Calculated properties

r²SCAN gives Y3Ga3Si (space group Imm2) a d ln μ/d ln V of the magnetic moment μ of -1.27 and a B of 78.8 GPa.
r²SCAN predicts that Zr5Cu4Zn (space group P4/mmm, #123) has a d ln μ/d ln V of the magnetic moment μ of 1.41 and a B of 121 GPa.
r2SCAN+rVV10 predicts that FeVSe2 (space group P-4m2) has a d ln μ/d ln V of the magnetic moment μ of 0.48 and a B of 26.3 GPa.
r²SCAN gives iron platinum (FePt) (space group C2/m, #12) a d ln μ/d ln V of the magnetic moment μ of 0.52 and a B of 193 GPa. Measurements on FePt (L1_0 tetragonal, P4/mmm) find a bulk modulus of 231 GPa (300 K, high-pressure synchrotron powder XRD).
r²SCAN predicts that Y2Zr (space group I4/mmm, #139) has a d ln μ/d ln V of the magnetic moment μ of 4.58 and a B of 40.5 GPa.
r²SCAN predicts that MgCr4Se8 (space group F-43m, #216) has a d ln μ/d ln V of the magnetic moment μ of 0.62 and a B of 51.5 GPa.
r²SCAN gives Ti6AlSb (space group Amm2, #38) a d ln μ/d ln V of the magnetic moment μ of 1.92 and a B of 119 GPa.
r²SCAN gives Ti3WMn2 (space group P4/mmm, #123) a d ln μ/d ln V of the magnetic moment μ of 1.52 and a B of 105 GPa.
r²SCAN gives Bi3IrO7 (space group Cmcm, #63) a d ln μ/d ln V of the magnetic moment μ of 3.74 and a B of 150 GPa.
r²SCAN predicts that Nb6MnAl (space group Pm-3, #200) has a d ln μ/d ln V of the magnetic moment μ of 1.83 and a B of 159 GPa.
r²SCAN gives Y5Sc (space group Amm2) a d ln μ/d ln V of the magnetic moment μ of 0.36 and a B of 42.4 GPa.
r²SCAN predicts that Ti6PtIn (space group Pm-3, #200) has a d ln μ/d ln V of the magnetic moment μ of 6.80 and a B of 130 GPa.
r²SCAN predicts that FeRh2Al3 (space group P4/mmm) has a d ln μ/d ln V of the magnetic moment μ of 3.10 and a B of 159 GPa.
r²SCAN predicts that EuAg (space group Pnma, #62) has a d ln μ/d ln V of the magnetic moment μ of 0.00 and a B of 35.4 GPa.
r²SCAN gives HfFeIr4Zn2 (space group P4/mmm) a d ln μ/d ln V of the magnetic moment μ of 0.39 and a B of 238 GPa.
r²SCAN predicts that Ti5Pd4Pt (space group P4/mmm, #123) has a d ln μ/d ln V of the magnetic moment μ of 0.94 and a B of 172 GPa.
r²SCAN gives Zr2Fe12P7 (space group P-6, #174) a d ln μ/d ln V of the magnetic moment μ of 3.32 and a B of 181 GPa.
r²SCAN gives Ba7Sr (space group Fm-3m, #225) a d ln μ/d ln V of the magnetic moment μ of 0.54 and a B of 8.4 GPa.
r²SCAN gives Sr2ZnPtO6 (space group I4/m, #87) a d ln μ/d ln V of the magnetic moment μ of 0.04 and a B of 146 GPa.
r2SCAN+U gives SrZnNi(PO4)2 (space group P-1, #2) a d ln μ/d ln V of the magnetic moment μ of 0.00 and a B of 87.9 GPa.
r²SCAN gives HfZrMn4 (space group R3m) a d ln μ/d ln V of the magnetic moment μ of 1.69 and a B of 72.9 GPa.
r²SCAN gives Ti4NiSi (space group P4/mcc, #124) a d ln μ/d ln V of the magnetic moment μ of 4.50.
r²SCAN predicts that ScNi6Al6 (space group Immm, #71) has a d ln μ/d ln V of the magnetic moment μ of 5.80 and a B of 156 GPa.
r²SCAN gives La5Pb3S (space group P63/mcm, #193) a d ln μ/d ln V of the magnetic moment μ of 0.19 and a B of 54.2 GPa.
r2SCAN+U gives Sr2FeAlO6 (space group Fm-3m) a d ln μ/d ln V of the magnetic moment μ of 1.49 and a B of 159 GPa.
r²SCAN predicts that triiron aluminide (Fe3Al) (space group Immm, #71) has a d ln μ/d ln V of the magnetic moment μ of 0.63 and a B of 155 GPa. In the lab, Fe3Al (Fm-3m) shows a bulk modulus of 147 GPa (sound velocities).
r²SCAN gives Ca2BiIrO6 (space group P21/c, #14) a d ln μ/d ln V of the magnetic moment μ of 1.02 and a B of 134 GPa.
r²SCAN predicts that Pd3Pt2 (space group I4/mmm, #139) has a d ln μ/d ln V of the magnetic moment μ of 3.38 and a B of 212 GPa.
r²SCAN gives LaMnZn11 (space group C2/m, #12) a d ln μ/d ln V of the magnetic moment μ of 0.48 and a B of 85.6 GPa.
r²SCAN predicts that Ti4Mn3Ir (space group Pmmm, #47) has a d ln μ/d ln V of the magnetic moment μ of 6.97 and a B of 145 GPa.
r²SCAN gives ZrCo2Ni4 (space group I4/mmm, #139) a d ln μ/d ln V of the magnetic moment μ of 0.87 and a B of 193 GPa.
r²SCAN predicts that Ti5Pd4Cu (space group Pmmm, #47) has a d ln μ/d ln V of the magnetic moment μ of 1.53 and a B of 155 GPa.